Calculated properties

monoclinic TaGa2O3 (#6) by r²SCAN -> mean atomic volume 14.8 Å3/atom
orthorhombic bromine nitrate (#19) by HSE06+D3 -> mean atomic volume 16.8 Å3/atom
monoclinic PbP2O6 (#14) by r²SCAN -> mean atomic volume 14.2 Å3/atom; vs lab value: volume 13.91 Å³/atom (diffraction)
monoclinic TaZr5C6 (#12) by r²SCAN -> mean atomic volume 12.7 Å3/atom
tetragonal Ni2Pt2RuSi5 (#99) by PBEsol -> mean atomic volume 12.6 Å3/atom
triclinic PdPbLi2Cl8 (#2) by r2SCAN+rVV10 -> mean atomic volume 23.3 Å3/atom
BaAuSb2 (Cmcm) by r2SCAN+rVV10 -> mean atomic volume 29.8 Å3/atom
tetragonal SnAuNi (#139) by LDA -> mean atomic volume 16.6 Å3/atom
monoclinic Y4CTe2Se (#10) by r²SCAN -> mean atomic volume 24.7 Å3/atom
LaGaSi2 (P-3m1) by r²SCAN -> mean atomic volume 21.6 Å3/atom
monoclinic Pu3CrCs2O12 (#12) by r2SCAN+U -> mean atomic volume 17.1 Å3/atom
orthorhombic PtPdZr2 (#31) by r²SCAN -> mean atomic volume 19.1 Å3/atom
rhombohedral SrBaSbCl (#160) by SevenNet-0 (machine-learned potential) -> mean atomic volume 38.5 Å3/atom
monoclinic RbAgO4H4 (#12) by r2SCAN+rVV10 -> mean atomic volume 11.4 Å3/atom
monoclinic Ta2Y4LaO12 (#8) by PBEsol -> mean atomic volume 13.6 Å3/atom
cubic PtSr2Ba6 (#225) by r²SCAN -> mean atomic volume 58.5 Å3/atom